DFT results

Task: estimate the DFT-r2SCAN result for KCa2Fe4As4F2 (I4/mmm).
Answer: calculated E$_{gap}$ 0.00 eV
Experiment gives it a band gap of 0 eV (12442 type, a metal, no gap).

Task: estimate the r2SCAN, of the electrons alone, at long wavelengths result for Li3Al3O2(CN2)4 (P-3m1).
Answer: optical index n 1.802 and birefringence Δn 0.306

Task: estimate the DFT-r2SCAN result for hexagonal barium copper arsenide BaCuAs (P-6m2, no. 187).
Answer: ΔE$_f$ -0.90 eV per atom

Q: What does AM05+SOC give for face-centered cubic Pt (+1.5% uniaxial strain along [110])?
A: The electronic density of states near the Fermi level (within about 0.2 eV) is 1.574 states/eV per atom, the mean Fermi speed is 4.102 10⁵ m/s, the strain energy is 1.639 meV atom⁻¹ and the uniaxial stress (tension positive) is 2.312 GPa.

Q: What does DFT-r2SCAN give for tetragonal Th$_2$AsO$_3$ (I4/mmm, no. 139)?
A: The calculated smallest valence-to-conduction band separation at the same k-point is 0.57 eV.

Q: What does DFT-PBEsol give for HfSiC2 (R3m) (+1% uniaxial strain along [1-100]) (remark: doubtful)?
A: The hole eff. mass (directional harmonic avg.) is 1.043 m_0.

Task: estimate the DFT-r2SCAN result for orthorhombic AgZn$_2$P$_2$O$_8$ (Pmna, no. 53).
Answer: ΔE$_f$ -1.80 eV per atom

Q: What does DFT-r2SCAN give for orthorhombic strontium lanthanum scandium oxide SrLaScO$_4$ (Cmcm, no. 63)?
A: The calculated E$_{gap}$ is 2.31 eV.

Task: estimate the HSE06@PBE result for tetragonal CsBr$_2$F (P4/mmm, no. 123) (+3% biaxial strain in the (001) plane, other dimensions held).
Answer: calculated E$_{gap}$ 3.14 eV

Task: estimate the DFT (LDA) result for HfZrCl8 (P2) (+1.5% biaxial strain in the (001) plane).
Answer: calculated E$_g$ (direct) 3.412 eV

Q: What does DFT-PBE give for trigonal strontium magnesium antimonide SrMg$_2$Sb$_2$ (P-3m1, no. 164)?
A: The atomic volume is 31.0 Å³ per atom.
When it is measured, the volume is 29.96 Å³/atom (diffraction).

Q: What does r2SCAN, against HSE06's band edges give for the hydrogen interstitial in defect chalcopyrite Al$_2$ZnTe$_4$?
A: The E$_C$ − E$_D$ is 1.39 eV, the H$_i$ acceptor level above the VBM is 1.13 eV and the trap depth of the deepest defect level, relative to the nearest band edge is 1.13 eV.